Computed values

At the r2SCAN+rVV10 level, K4La3PrS8 (space group R-3m) shows a CBM effective mass of 0.74 m_0.

At the r2SCAN meta-GGA level, O7Sc2Te2 (space group No. 15) shows a r2SCAN-calculated gap in the absence of spin-orbit effects of 3.94 eV.

At the r2SCAN meta-GGA level, AsAu2Pd8 (space group No. 123) shows a formation energy of -0.19 eV per atom.

At the r2SCAN+U level, Ba2FeInO6 (space group No. 225) shows an ε2 at 3 eV excluding the intraband (Drude) term of 6.3 and an ε2 at 5 eV excluding the intraband (Drude) term of 1.9.

According to HSE06 hybrid DFT, Ba2O9Rb14 (space group No. 147) has a computed minimum direct band gap of 2.62 eV and a computed fundamental gap including spin–orbit effects of 2.54 eV.

According to r2SCAN meta-GGA, scheelite-type MoO4Pb (P = 6 GPa) has a lowest zone-center optical phonon frequency (negative if imaginary) of 71.81 cm^-1, an average lattice thermal conductivity at 300 K of 2.773 W/m-K, a lattice thermal conductivity perpendicular to the c axis at 300 K of 2.928 W/m-K, a lattice thermal conductivity in the c direction at 300 K of 2.463 W/m-K and a directionally averaged lattice thermal conductivity at 300 K without isotope scattering of 2.780 W/m-K. In experiments on MoO4Pb (I41/a) at ambient pressure, the thermal conductivity is 1.5 W/(m K) (295 K, quoted from Pinnow et al.) and the thermal conductivity is 1.5 W/(m K) (along c). In experiments on MoO4Pb (scheelite, I41/a) at ambient pressure, the thermal conductivity is 1.5 W/(m K) (single crystal, 298 K).

According to r2SCAN meta-GGA, HfLuRu3Ti (space group No. 156) has a formation energy of -0.69 eV per atom.

At the r2SCAN meta-GGA level, GaLaMg (space group No. 189) shows a bulk modulus B0 of 53 GPa.

At the r2SCAN meta-GGA level, CuNd3S7Si (space group No. 173) shows a position of the strongest infrared absorption band of 258 cm^-1, a band strength A of the most intense IR absorption of 1552 km/mol, a total infrared absorption intensity of 5232 km/mol and a max. polar LO freq. of 567 cm^-1.

At the r2SCAN meta-GGA level, MnNa2S4Ti (space group No. 10) (at T = 300 K) shows a median mean free path Λ of thermal energy carriers of 5.8 nm, a median vg of heat-carrying phonons of 2.8 km/s and a median relaxation time of heat-carrying phonons of 2.3 ps.

At the r2SCAN+rVV10 level, VTe5 (space group Cmcm) shows a Te–Te nearest-neighbor distance of 2.66 Å and a nearest-neighbour V–Te distance of 2.83 Å.

At the HSE06+D3 level, InSiTe3 (space group No. 162) shows a CBM effective mass of 0.29 m_0.

At the r2SCAN+rVV10 level, H5Rb7Se (space group No. 63) shows an atomic volume of 29.4 Å^3/atom.

At the r2SCAN+rVV10 shifted to the HSE06 gap level, C4H6CdO6 (space group No. 2) shows an optical absorption edge at 1 μm⁻¹ (direct transitions only) of 4.32 eV, a computed onset–gap separation (E_onset − E_gap) of 0.00 eV, an optical absorption edge at 10 μm⁻¹ (direct transitions only) of 5.10 eV, an α at 589 nm (direct transitions only) of 0.00 per μm and an ideal solar cell efficiency for a 0.5 μm thick absorber with direct absorption only of 0.0 %.

At the DFT (PBEsol) level, AlBi2Ga (space group No. 8) shows an energy per atom referenced to the I-42d atomic arrangement of -1.459 meV per atom.

At the r2SCAN+rVV10 level, Y2MgSe (space group R-3m) shows an average Bader volume of Y of 20.7 Å³, an average Bader volume of Mg of 36.7 Å³ and an average Bader volume of Se of 29.9 Å³.

According to r2SCAN meta-GGA, LaScZn (space group No. 129) has a hyperbolic bandwidth of 0.00 eV and an average interband ε₂ between 800 and 2500 nm of 36.

According to r2SCAN meta-GGA, AcHS (space group No. 194) (at T = 600 K) has a phonon frequency at which cumulative κ_lat reaches 50% of the total of 64 cm^-1 and a phonon frequency at which cumulative κ_lat reaches 90% of the total of 131 cm^-1.

At the r2SCAN+rVV10 level, Bi5NaTi3 (space group No. 191) shows a formation energy of -0.25 eV per atom.

At the r2SCAN+rVV10 level, AsCl3P2Sr6 (space group No. 12) shows a m*_DOS (electrons) of 1.1 m_0, an electron effective density of states (Nc) at 300 K of 2.9e+19 cm^-3, a gap to the next-higher conduction band of 0.47 eV, an effective mass of holes of 3.3 m_0, a DOS effective mass m*_DOS (holes) of 4.9 m_0 and a Nv at 300 K of 2.8e+20 cm^-3.

At the r2SCAN+U level, rock-salt NiO (temperature: 300) (remark: without scattering by spins) shows a phonon thermal conductivity κph in the direction where it is highest, from the Boltzmann equation with r2SCAN+U at 300 K of 41.90 W/m-K, a r2SCAN+U BTE mean phonon thermal conductivity at 300 K neglecting phonon-isotope scattering of 43.61 W/m-K, a BTE-calculated LTC along the a axis at 300 K using r2SCAN+U of 41.90 W/m-K, a b-axis κL at 300 K from the phonon BTE with r2SCAN+U of 41.90 W/m-K and a phonon thermal conductivity in the c direction at 300 K from the BTE with r2SCAN+U force constants of 41.90 W/m-K. When it is measured, the thermal conductivity is 30 W/(m K) (300 K).

At the r2SCAN+rVV10 level, the interface between copper (001) and β-silicon nitride-structured silicon nitride (10−10) (remark: this method failed its lab check) shows an interfacial work of separation of 1.95 J m⁻², a work of adhesion (capped at twice the metal surface energy) of 1.95 J m⁻² and a contact angle (CA) of 92 deg.

At the PET-OMAD-S (machine-learned potential) level, Cs3Nb2S11 (space group No. 15) shows a formation energy of -0.92 eV per atom.

According to r2SCAN meta-GGA, Y4CSeS2 (space group P2/m) has a maximum ρλ over the transport axes of 33.4 ×10⁻¹⁶ Ω m².